{"compound": "rhombohedral Ba3Y3ScTe8", "space_group": "R-3m, no. 166", "method": "r²SCAN+rVV10", "volume-specific absorption cross-section σ_abs/V of a small sphere in H₂O (400–700 nm) [μm²/μm³]": 5.7, "volume-specific absorption cross-section σ_abs/V of a small sphere in H₂O (700–1350 nm) [μm²/μm³]": 9.2}
{"compound": "orthorhombic Y6Rh2In", "space_group": "Immm, no. 71", "method": "r2SCAN meta-GGA", "11 component of the elastic stiffness tensor in Voigt notation [GPa]": 109, "12 component of the elastic stiffness tensor in Voigt notation [GPa]": 40.5, "13 component of the elastic stiffness tensor in Voigt notation [GPa]": 47.1, "22 component of the elastic stiffness tensor in Voigt notation [GPa]": 96.5, "23 component of the elastic stiffness tensor in Voigt notation [GPa]": 46.0, "33 component of the elastic stiffness tensor in Voigt notation [GPa]": 118}
{"compound": "tetragonal ZrPd6Ag", "space_group": "P4/mmm, no. 123", "method": "r2SCAN meta-GGA", "ε2 at 0.5 eV excluding the intraband (Drude) term": 43, "ε2 at 0.75 eV excluding the intraband (Drude) term": 35, "ε2 at 1 eV excluding the intraband (Drude) term": 40, "ε2 at 1.25 eV excluding the intraband (Drude) term": 23, "ε2 at 1.5 eV excluding the intraband (Drude) term": 18, "ε2 at 2 eV excluding the intraband (Drude) term": 27}
{"compound": "tetragonal Y2CoIrB2N2", "space_group": "P-4m2, no. 115", "method": "r2SCAN meta-GGA", "EFG asymmetry (B)": 0.53, "EFG tensor eigenvalue Vzz for N [×10²¹ V/m²]": 0.32}
{"compound": "cubic Ga4As3P", "space_group": "P-43m, no. 215", "method": "r2SCAN meta-GGA", "vibrational free energy F_vib at T = 50 K [meV/atom]": 36, "vibrational free energy F_vib at T = 100 K [meV/atom]": 33, "vibrational free energy F_vib at T = 200 K [meV/atom]": 17, "vibrational free energy F_vib at T = 298 K [meV/atom]": -10, "vibrational free energy F_vib at T = 600 K [meV/atom]": -134, "vibrational free energy F_vib at T = 1000 K [meV/atom]": -357}
{"compound": "monoclinic Gd2Si2O7", "space_group": "P21/c, no. 14", "method": "r2SCAN meta-GGA", "Δa/a (%) per 1% ΔV/V": 0.27, "Δb/b (%) per 1% ΔV/V": 0.40, "relative change in cell parameter c (%) for a relative volume change of 1%": 0.44}
{"compound": "beta-InSe", "space_group": "P63/mmc, no. 194", "system": "sheared by +2.4% between the [1-100] and [11-20] axes", "method": "HSE06+D3", "average nearest-neighbour interatomic distance [Å]": 2.634, "shortest center-to-vertex distance in the In coordination polyhedron [Å]": 2.634, "maximum first-shell bond length around indium [Å]": 2.789}
{"compound": "chalcopyrite AgInSe2", "method": "r²SCAN+rVV10", "ratio of bulk to shear moduli (K/G)": 4.40, "longitudinal wave velocity [km/s]": 3.50, "transverse sound velocity [km/s]": 1.46, "average sound speed v_avg [km/s]": 1.65, "TD [K]": 163, "minimum phonon thermal conductivity [W m⁻¹ K⁻¹]": 0.39, "experimental value": "longitudinal speed of sound 3.296 km/s (tetragonal chalcopyrite, ceramic, ultrasonic resonance interference), transverse speed of sound 1.51 km/s (by ultrasonic resonance interference, on a polycrystal), mean speed of sound 1.707 km/s (polycrystal), Debye temperature 138 K (chalcopyrite, single crystal)"}